Au3Bi2Sb2 (C2/m, No. 12) by r2SCAN+rVV10 => mean atomic volume 25.8 Å³/atom
PbTi3O7 (Cm, No. 8) by HSE06 => mean atomic volume 11.6 Å³/atom
Au2MnAl (Fm-3m) by r2SCAN => mean atomic volume 16.1 Å³/atom
D022 NbNi3, uniaxially strained by +1% along [001] by PBEsol => mean atomic volume 12.0 Å³/atom [measured: unstrained NbNi3 (I4/mmm): volume 12.14 Å³/atom (diffraction)]
Ag2MnF6 (P42/mnm, No. 136) by r2SCAN+U => mean atomic volume 14.6 Å³/atom
CoRu5Ir6 (Immm, No. 71) by r2SCAN => mean atomic volume 13.7 Å³/atom
LiO (Pnma) by r2SCAN => mean atomic volume 8.0 Å³/atom [measured: LiO (P63/mmc): volume 8.37 Å³/atom (diffraction)]
CoPt12Rh3 (P4/mmm) by MACE-MPA-0 (machine-learned potential) => mean atomic volume 15.2 Å³/atom
Ti2Pt2GeSi (R3m, No. 160), (0001)-plane biaxial strain: -3% by MACE-MPA-0 (machine-learned potential) => mean atomic volume 17.0 Å³/atom
SrCa8Ag2 (C2/m, No. 12) by r2SCAN => mean atomic volume 38.5 Å³/atom
Hf2Rh3Ga (P-3m1, No. 164) by r2SCAN => mean atomic volume 16.1 Å³/atom
Cs4Ho3ErSe8 (R-3m) by r2SCAN+rVV10 => mean atomic volume 31.4 Å³/atom